{"compound": "double perovskite Sr₂CaTeO₆", "method": "Boltzmann equation in r2SCAN", "r2SCAN BTE lattice thermal conductivity at 300 K, averaged over x, y and z [W/(m·K)]": 2.74}
{"compound": "RaSn₃", "space_group": "P6₃/mmc, #194", "method": "DFT (r2SCAN)", "spin polarization of the current (negative for minority spin) [%]": 0.0}
{"compound": "TlSbSe2", "space_group": "R3m", "method": "r2SCAN with spin-orbit coupling", "uniaxial spin fraction at the CB edge (r2SCAN) [%]": 50, "spin splitting at the bottom of the conduction band with the r2SCAN meta-GGA [meV]": 128, "uniaxial share of the spin texture around the valence band maximum, calculated with r2SCAN [%]": 50, "VBM spin splitting (r2SCAN) [meV]": 104, "r²SCAN conduction-band-edge Rashba constant [eV Å]": 1.50}
{"compound": "LiPd₂Cu", "space_group": "P4/mmm, #123", "method": "DFT-PBEsol", "phonon contribution to the resistivity at T = 300 K along the best-conducting axis [micro-ohm cm]": 5.77, "ratio of the resistivity along the least conductive direction to that along the most conductive": 1.03, "resistivity due to phonon scattering at 77 K, calculated with Ziman's formula [micro-ohm cm]": 1.09, "phonon-limited (1/ρ)(dρ/dT) at T = 300 K [% per K]": 0.36, "Drude scattering time τ at 300 K [fs]": 29.8, "plasma frequency (PBEsol) [eV]": 5.32}
{"compound": "CaAu₂Cd", "space_group": "Fm3̄m, #225", "method": "DFT (r2SCAN)", "lattice constant a [Å]": 6.966, "crystallographic density D_x [g/cm³]": 10.74, "average nearest-neighbor distance [Å]": 3.016, "minimum atomic pair distance r_min [Å]": 3.016}
{"compound": "BiSbCl₂", "space_group": "C2/m, #12", "method": "optB86b-vdW", "enthalpy of formation [eV per atom]": -0.74}
{"compound": "Cs₂NaInBr₆", "space_group": "Fm3̄m, #225", "method": "r2SCAN+rVV10", "enthalpy of formation [eV per atom]": -1.64}
{"compound": "HoPdPt₄", "space_group": "F4̄3m, #216", "method": "a learned potential, quasi-harmonic to first order, on a structure that the potential relaxed and DFT didn't", "α_L (directional avg., 300 K, ML potential) [ppm/K]": 9.7, "mean linear thermal expansion coefficient from 300 to 1000 K predicted by a machine-learning potential [ppm/K]": 9.9, "MLIP-predicted mode-averaged Gruneisen parameter at T = 300 K": 2.47, "(∂P/∂T)_V at 300 K from a machine-learned interatomic potential [MPa/K]": 5.84, "a-axis CTE at 300 K (MLIP) [ppm/K]": 9.7, "α_b (300 K, MLIP) [ppm/K]": 9.7}
{"compound": "SnGe₃AsS₂Cl", "space_group": "Pm, #6", "system": "two-dimensional (2D) nanosheet, 1 layer", "method": "HSE06@PBE", "remark": "doubtful", "surface EA [eV]": 3.87}
{"compound": "TlInSiF₆", "space_group": "P3m1, #156", "method": "r2SCAN+rVV10", "crystallographic density D_x [g/cm³]": 5.73, "energy above the convex hull of competing phases [meV per atom]": 8, "cohesive energy per atom [eV per atom]": 4.51}
{"compound": "monoclinic Cu₂GeS₃", "method": "a calculation of effective masses (r2SCAN on HSE06's structure, without spin-orbit coupling)", "avg. m_h* [m_0]": 0.79, "electron density-of-states effective mass [m_0]": 0.16, "lightest principal electron mass [m_0]": 0.14, "electron effective mass in the heaviest direction [m_0]": 0.21, "energy separation to the next conduction band at the CBM [eV]": 0.78, "hole density-of-states effective mass [m_0]": 1.72}
{"compound": "Y3AlO6", "space_group": "Cmc21", "method": "DFT (r2SCAN)", "theoretical minimum vertical gap between the valence and conduction bands [eV]": 5.24}
{"compound": "Ga₃AlB₂N₆", "space_group": "Cm, #8", "system": "at 12 GPa", "method": "DFT (r2SCAN)", "theoretical electronic band gap [eV]": 3.51}
{"compound": "GaAlSb2", "space_group": "P-4m2", "method": "DFT-PBEsol", "electron effective mass m* [m_0]": 0.11}
{"compound": "SiO₂", "space_group": "I4/mmm, #139", "system": "+1.5% biaxial strain in the (001) plane", "method": "DFT-PBE", "volume per atom [Å³/atom]": 18.4, "lab value": "unstrained SiO2 (P3221): volume = 12.54 Å³/atom (diffraction)"}
{"compound": "NpOS", "space_group": "P4/nmm, #129", "method": "DFT (r2SCAN)", "Wulff shape elongation": 1, "flatness of the equilibrium crystal shape": 1.45, "largest {hkl} Wulff area fraction [%]": 34, "⟨γ⟩_Wulff [J/m²]": 0.95, "E_form (5 nm NP) [eV per atom]": -2.720, "sphericity of the Wulff shape": 0.91}
{"compound": "Bi2O2(TeO3)", "space_group": "Cmc21", "method": "r2SCAN+D3", "magnetic moment per atom [μB per atom]": 0.00}
{"compound": "CuMgO2", "space_group": "Cmme", "method": "DFT (r2SCAN)", "magnetic moment per atom [μB per atom]": 0.00}
{"compound": "Mg₆GeN₂Se", "space_group": "P4/mmm, #123", "method": "hybrid DFT (HSE06)", "volume per atom [Å³/atom]": 15.1}
{"compound": "BiSbOS2", "space_group": "P4/nmm", "method": "r2SCAN+rVV10", "volume per atom [Å³/atom]": 20.8}
{"compound": "Li2SiF6", "space_group": "P321", "method": "r2SCAN+rVV10", "low-frequency dielectric constant": 5.7}
{"compound": "RhIr₂Te₄Se₂", "space_group": "C2/m, #12", "method": "DFT-PBEsol", "crystallographic density D_x [g/cm³]": 9.71, "density of states at the Fermi energy [per eV per atom]": 0.37}
{"compound": "Hf₂Nb₃", "space_group": "I4/mmm, #139", "method": "DFT-PBE", "magnetic moment per atom [μB per atom]": 0.00}
{"compound": "Li₃MgPd₂Si₂", "space_group": "R3m, #160", "method": "DFT (r2SCAN)", "enthalpy of formation [eV per atom]": -0.53}